Calculated properties

Calculations on Y5Rh4Si10 (space group P4/mbm, No. 127) with DFT (r2SCAN) yield a hull distance of 50 meV atom⁻¹, an E_coh of 5.60 eV atom⁻¹, a Fermi-level density of states of 0.38 per eV per atom, a Sommerfeld constant without mass enhancement of 16.9 mJ/(mol K²) and a crystal density of 5.60 g/cm3. Calculations on ZrMn6GaSi5 (space group P-6m2) with PBEsol+DMFT yield a coefficient of the T-linear term in the electronic heat capacity of 145.7 mJ/(mol K²). With DFT (r2SCAN), we obtain for Sc6NiGe2 (space group P-62m) a hull distance of 43 meV atom⁻¹, an E_coh of 4.68 eV atom⁻¹, a Fermi-level density of states of 0.66 per eV per atom, a Sommerfeld constant without mass enhancement of 14.04 mJ/(mol K²) and a crystal density of 4.35 g/cm3. With DFT (r2SCAN), we obtain for Fe2CoGe (space group F-43m) an isochoric molar heat capacity at 50 K of 15.2 J/(mol K), an isochoric molar heat capacity at 100 K of 50.8 J/(mol K), an isochoric molar heat capacity at 200 K of 82.4 J/(mol K), an isochoric molar heat capacity at 298 K of 91.2 J/(mol K), an isochoric molar heat capacity at 600 K of 97.6 J/(mol K) and an isochoric molar heat capacity at 1000 K of 98.8 J/(mol K). With DFT (r2SCAN), we obtain for Fe2Ge (space group Pnma) a hull distance of 87 meV atom⁻¹, an E_coh of 4.38 eV atom⁻¹, a Fermi-level density of states of 0.65 per eV per atom, a Sommerfeld constant without mass enhancement of 4.59 mJ/(mol K²) and a crystal density of 8.03 g/cm3. With r2SCAN, harmonic, at constant volume, we obtain for Hf5C4N (space group R-3m, No. 166) a harmonic heat capacity C_V at 298 K (r2SCAN) of 189 J/(mol K). Calculations on cubic ruthenium diselenide (RuSe2) with PET-OMAD-S (machine-learned potential) yield a mean coefficient of linear thermal expansion at room temperature of 8.326 10⁻⁶/K, a Grüneisen γ(300 K) of 1.635, a molar heat capacity at constant pressure and 300 K of 69.57 J/(mol K) and an entropy (298.15 K) of 81.81 J/(mol K). Experiment gives RuSe2 (Pa-3) a linear thermal expansion coefficient of 8.87 10⁻⁶/K (powder, 298 K, X-ray diffraction), a heat capacity of 69.87 J/(mol K) (298.15 K, adiabatic calorimetry) and a standard entropy of 80.8 J/(mol K) (298.15 K, adiabatic calorimetry). Calculations on LaY2AcSe4 (space group P2/m, No. 10) with r2SCAN+rVV10 yield a hull distance of 9 meV atom⁻¹, an E_coh of 5.57 eV atom⁻¹, a Fermi-level density of states of 0.45 per eV per atom, a Sommerfeld constant without mass enhancement of 8.48 mJ/(mol K²), a crystal density of 6.74 g/cm3 and a ΔH_f (incl. SOC) of -2.121 eV atom⁻¹. Calculations on BaCu2SnSe4 (space group Ama2) with r2SCAN, quasi-harmonic to first order, at constant pressure, with the electrons' part, if any yield a C_P (r²SCAN, T = 300 K) of 196.0 J/(mol K). With r2SCAN+rVV10, we obtain for SrCaSn2As2 (space group P4mm) a hull distance of 13 meV atom⁻¹, an E_coh of 3.75 eV atom⁻¹, a Fermi-level density of states of 0.26 per eV per atom, a Sommerfeld constant without mass enhancement of 3.72 mJ/(mol K²), a crystal density of 5.04 g/cm3 and a ΔH_f (incl. SOC) of -0.879 eV atom⁻¹. Calculations on Sn3Se4 (space group R-3m) with r2SCAN+rVV10 yield a S_vib(50 K) of 50.4 J/(mol K), a S_vib(100 K) of 130.2 J/(mol K), a S_vib(200 K) of 237.3 J/(mol K), a S_vib(298 K) of 304.5 J/(mol K), a S_vib(600 K) of 424.9 J/(mol K) and a S_vib(1000 K) of 513.8 J/(mol K). With r2SCAN+rVV10, we obtain for K6CoS4 (space group P63mc, No. 186) a S_vib(50 K) of 45 J/(mol K), a S_vib(100 K) of 144 J/(mol K), a S_vib(200 K) of 298 J/(mol K), a S_vib(298 K) of 399 J/(mol K), a S_vib(600 K) of 586 J/(mol K) and a S_vib(1000 K) of 726 J/(mol K).